Calculated properties

hexagonal AuSn(0001) on cubic InAs(111)A was studied in r2SCAN+rVV10 with HSE06 band edges (remark: this method failed a lab check: a barrier's change between two metals on one substrate), where its n-type Schottky barrier height equals 0.05 eV and its p-type Schottky barrier height equals 0.24 eV.
Within DFT (r2SCAN), Sr2BN2F [Pnma] is found to have a C11 of 107 GPa, a C12 of 52.1 GPa, a C13 of 70.0 GPa, a C22 of 120 GPa, a C23 of 37.3 GPa and a C33 of 110 GPa.
Sc2NaAgTe4 [Ima2] was studied in PET-MAD-S 1.6 (machine-learned potential), where its G_VRH equals 21.86 GPa, its E_VRH equals 56.60 GPa, its VRH Poisson's ratio equals 0.295, its isotropic aggregate VP equals 3.712 km s⁻¹, its polycrystalline shear wave velocity equals 2.003 km s⁻¹ and its Debye temperature ΘD from the average sound velocity equals 219.6 K.
Within DFT (r2SCAN), BaScO2F [P4/mmm] is found to have a principal EFG component Vzz at the F site of 2.73 ×10²¹ V/m² and a ηQ(F) of 0.00.
Within DFT (r2SCAN), CaCoIrGe2 [I-4m2] is found to have an abs(m_spin) on Co (SOC) of 0.35 μ_B.
Ta2O5 [Fm-3m] was studied in hybrid DFT (HSE06), where its computed direct gap Eg^dir equals 4.76 eV, its mass density equals 6.54 g/cm3 and its ΔE vs. competing phases equals 22 meV atom⁻¹. Experiment gives Ta2O5 (Amm2) a band gap of 4.0 eV (powder, diffuse reflectance). Experiment gives Ta2O5 (α (tetragonal)) a density of 8.37 g/cm³ (296 K).
A random alloy of Gd2MoTiO7 [I41/a] was studied in r2SCAN+U, where its average magnitude of the local Gd spin moment (atomic spheres) equals 6.83 μ_B and its average magnitude of the local Mo spin moment (atomic spheres) equals 1.12 μ_B.
Within DFT (r2SCAN), the (010) surface of TaVB3 [Cmcm] (outermost layer V, subsurface B) is found to have an out-of-plane displacement of outer vanadium atoms (positive away from the slab centre) of -0.07 Å.
Within r2SCAN+rVV10, the orthorhombic CrB(010)/orthorhombic Sr3Sn2O7(100) interface (remark: this method failed a lab check: work of separation) is found to have a work of separation of 1.20 J/m².
Within mBEEF, Al4SnSiSe2 [I-4] is found to have a conduction-band effective mass of 0.37 m_0.
Within r2SCAN+U shifted to the HSE06 gap, NaFePO4 [Pnma] is found to have a n (E ∥ a, λ = 589 nm) of 1.69, a n (E ∥ b, λ = 589 nm) of 1.70 and a refractive index at 589 nm for light polarized along c of 1.69. Experiment gives it a refractive index of 1.695 (maricite, at 589 nm).
Within PET-OMat-S (machine-learned potential), Sc4Al3N7 [R3m] is found to have a lowest optical phonon frequency at Γ (imaginary shown as negative) of 93.38 1/cm, a direction-averaged lattice contribution to the thermal conductivity at 300 K of 11.35 W m-1 K-1, an in-plane (⊥ c) lattice thermal conductivity at 300 K of 12.02 W m-1 K-1, a c-axis κ_lat at 300 K of 9.993 W m-1 K-1 and a mean phonon thermal conductivity κph at 300 K, excluding phonon-isotope scattering of 11.35 W m-1 K-1.
YCu2As2 [P-3m1] was studied in DFT (PBEsol), where its V/N equals 18.0 Å³ per atom.
Within DFT (r2SCAN), CaLaMgNbO6 [Cm] is found to have a C46 of -0.7 GPa.
Sr2Cu2Ga3 [C2/m] was studied in DFT (r2SCAN), where its imaginary part of the dielectric constant due to interband transitions at 0.5 eV equals 54, its imaginary part of the dielectric constant due to interband transitions at 0.75 eV equals 36, its imaginary part of the dielectric constant due to interband transitions at 1 eV equals 30, its imaginary part of the dielectric constant due to interband transitions at 1.25 eV equals 24, its imaginary part of the dielectric constant due to interband transitions at 1.5 eV equals 23 and its imaginary part of the dielectric constant due to interband transitions at 2 eV equals 18.
Within DFT (r2SCAN), Y3InO [Pm-3m] is found to have an a of 4.771 Å.
Within r2SCAN+rVV10, Rb2HgSnBr6 [R-3] is found to have a V/N of 34.8 Å³ per atom.
Within DFT (PBEsol), CaB2HfO6 [R-3c] (-1.2% isotropic strain within the (0001) plane) is found to have a lowest optical phonon frequency at Γ (imaginary shown as negative) of 48.76 1/cm, a mean clamped-ion dielectric constant of 3.424, a polarization-averaged long-wavelength refractive index of 1.850 and a ne − no of -0.121.
Within r2SCAN+rVV10, the (001) surface of Hf2NbIn [Cmcm] is found to have a surface energy γ of 2.09 J/m².
Within PET-OMat-S (machine-learned potential), BiS2 [C2/m] (under an applied pressure of 2 GPa) is found to have a V/N of 23.4 Å³ per atom.
the tetragonal Sr4As2O(001)/monoclinic MgWO4(010) interface was studied in r2SCAN+rVV10, where its work of separation equals 1.16 J/m², its shortest interatomic distance across the interface equals 2.56 Å and its dipole-induced potential shift at the interface equals -0.553 eV.
Electrons in BaGa4O7 [P63/m] was studied in r2SCAN + spin-orbit coupling, where its thermoelectric power at 300 K and a carrier density of 1e+18 cm⁻³ equals -346 μV/K, its thermoelectric power at 300 K and a carrier density of 1e+19 cm⁻³ equals -162 μV/K and its thermoelectric power at 300 K and a carrier density of 1e+20 cm⁻³ equals -49 μV/K.
Within DFT (r2SCAN), the (10-2) surface of delta-Y2S3 (outermost layer S, subsurface S and 2 S, from the bulk band edges) is found to have a surface ionization potential (IP) of 6.46 eV.
Zr2TiSe4 [C2/m] was studied in DFT (r2SCAN), where its shear modulus G equals 43.8 GPa, its Young modulus equals 109 GPa, its Poisson's coefficient ν equals 0.25, its mass density equals 5.88 g/cm3, its K equals 72.4 GPa and its universal elastic anisotropy index equals 0.56.
NbVO5 [P4/nmm] was studied in DFT (r2SCAN), where its conduction-band effective mass equals 1.00 m_0.
Within MS1, the (11-20) surface of Pb2SnSTe2 [P3m1] (film thickness 4.4 Å) (remark: doubtful: it includes the strain energy of another functional's geometry) is found to have a surface energy γ of 0.16 J/m².
Within r2SCAN+U, PbCrO(BO3) [Pnma] (calculated at 300 K) is found to have a κL of 7.0 W m-1 K-1, a lattice thermal conductivity without isotope scattering of 7.1 W m-1 K-1, a κ_lat (grain size 100 nm) of 3.9 W m-1 K-1, a lattice thermal diffusivity of 3.1 mm²/s, a constant-volume heat capacity of 2.28 MJ/(m³ K) and a heat-capacity-weighted anharmonic linewidth-to-frequency ratio in percent of 1.2.
Within HSEsol, Cs3NaAu2Bi2 [C2/m] is found to have a magnetization M of 0.00 μB/atom.
Within DFT (r2SCAN), ScTa5C5 [C2/m] is found to have a resistivity–mean free path product along the worst axis of 24.1 ×10⁻¹⁶ Ω m².
Within r2SCAN+U, FrMo(SO4)2 [P-3] is found to have a Nv at 300 K of 1.3e+21 cm⁻³, an energy separation to the next valence band of the same spin of 0.29 eV and an energy spacing ΔE between the α- and β-spin valence-band tops of 1.44 eV.
Zn on Sn's site next to Zn on Sn's site in rutile SnO2 [P42/mnm] was studied in hybrid DFT (HSE06) (remark: the host may rearrange around Zn_Sn–Zn_Sn(0)), where its association energy (positive = bound) for (Zn_{Sn}–Zn_{Sn}) (q = 0) from Zn_{Sn} (q = 0) + Zn_{Sn} (q = 0) equals 1.96 eV.
Within HLE17, Na2Ta2SeS3 [P3m1] (remark: doubtful) is found to have a hole effective mass (harmonic mean over directions) of 0.592 m_0.